{"formula": "CdI2-type FeBr2", "case": "collinear up-up-down state", "xc": "rVV10", "remark": "doubtful", "D(E) averaged from about 0.4 eV below to about 0.4 eV above E_F [states/eV per atom]": 0.955, "energy relative to the FM-initialized state [meV per Fe atom]": 63.21}
{"formula": "full-Heusler Mn2VGa", "xc": "B3LYP", "lattice parameter along the a axis [Å]": 6.245, "experiment": "a = 6.095 Å (diffraction)"}